{"compound": "CuMnSn2Se5", "space_group": "Cmc21", "method": "r2SCAN meta-GGA", "distance to the convex hull [meV per atom]": 125, "cohesive energy of the solid [eV/atom]": 3.32, "DOS at the Fermi level [per eV per atom]": 0.43, "Sommerfeld parameter γ from the bare DOS at EF [mJ/(mol K²)]": 9.18, "volumetric mass density [g cm⁻³]": 5.91, "formation energy with SOC [eV/atom]": -0.392}
{"compound": "Cu3Se2", "space_group": "R32", "method": "r2SCAN meta-GGA", "distance to the convex hull [meV per atom]": 39, "cohesive energy of the solid [eV/atom]": 3.50, "DOS at the Fermi level [per eV per atom]": 0.81, "Sommerfeld parameter γ from the bare DOS at EF [mJ/(mol K²)]": 9.55, "volumetric mass density [g cm⁻³]": 6.88, "lab value": "Cu3Se2 (umangite, P-421m): density 6.604 g/cm³ (X-ray density)"}
{"compound": "Fe4TaHf5", "space_group": "P4/mmm", "method": "PBEsol+DMFT", "Sommerfeld coefficient γ [mJ/(mol K²)]": 15.07}
{"compound": "MgZrCuAg", "space_group": "F-43m", "method": "DFT (PBEsol)", "frequency of the lowest Γ-point optical mode (negative values denote imaginary frequencies) [cm⁻¹]": 105.5, "average linear thermal expansion coefficient at 300 K [10⁻⁶/K]": 12.38, "thermodynamic Grüneisen parameter γth at 300 K": 1.712, "heat capacity at constant pressure (300 K) [J/(mol K)]": 97.76, "entropy at 298.15 K [J/(mol K)]": 146.16}
{"compound": "IrNi5", "space_group": "C2/m", "method": "PBEsol+DMFT", "Sommerfeld coefficient γ [mJ/(mol K²)]": 43.374}
{"compound": "MnP-type NiSi", "system": "(100) in-plane biaxial strain of -1%", "method": "PBEsol+DMFT", "Sommerfeld coefficient γ [mJ/(mol K²)]": 1.164, "lab value": "unstrained NiSi (Pnma): Sommerfeld coefficient 1.73 mJ/(mol K²)"}
{"compound": "Rh2PuCeP2", "space_group": "P-3m1", "method": "r2SCAN meta-GGA", "distance to the convex hull [meV per atom]": 0.0, "cohesive energy of the solid [eV/atom]": 5.46, "DOS at the Fermi level [per eV per atom]": 0.44, "Sommerfeld parameter γ from the bare DOS at EF [mJ/(mol K²)]": 6.30, "volumetric mass density [g cm⁻³]": 9.64, "formation energy with SOC [eV/atom]": -1.322}
{"compound": "Ti5NbRu6", "space_group": "Immm", "method": "r2SCAN meta-GGA", "distance to the convex hull [meV per atom]": 3, "cohesive energy of the solid [eV/atom]": 6.38, "DOS at the Fermi level [per eV per atom]": 0.26, "Sommerfeld parameter γ from the bare DOS at EF [mJ/(mol K²)]": 7.4, "volumetric mass density [g cm⁻³]": 8.88}
{"compound": "Ni", "space_group": "R-3m", "system": "(0001) surface, 12.0 Å film", "method": "PBEsol+DMFT", "Sommerfeld coefficient γ [mJ/(mol K²)]": 27.54}
{"compound": "Ca2BiSnO6", "space_group": "R3", "method": "r2SCAN meta-GGA", "distance to the convex hull [meV per atom]": 72, "cohesive energy of the solid [eV/atom]": 4.86, "DOS at the Fermi level [per eV per atom]": 0.25, "Sommerfeld parameter γ from the bare DOS at EF [mJ/(mol K²)]": 5.9, "volumetric mass density [g cm⁻³]": 6.03, "formation energy with SOC [eV/atom]": -2.135}
{"compound": "AuLa2Ge3", "space_group": "C2/m", "method": "r2SCAN meta-GGA", "distance to the convex hull [meV per atom]": 0.0, "cohesive energy of the solid [eV/atom]": 4.71, "DOS at the Fermi level [per eV per atom]": 0.49, "Sommerfeld parameter γ from the bare DOS at EF [mJ/(mol K²)]": 7.02, "volumetric mass density [g cm⁻³]": 8.02, "formation energy with SOC [eV/atom]": -0.903}
{"compound": "GaMoZr", "space_group": "Imma", "method": "r2SCAN meta-GGA", "distance to the convex hull [meV per atom]": 89, "cohesive energy of the solid [eV/atom]": 5.11, "DOS at the Fermi level [per eV per atom]": 0.73, "Sommerfeld parameter γ from the bare DOS at EF [mJ/(mol K²)]": 5.16, "volumetric mass density [g cm⁻³]": 8.09}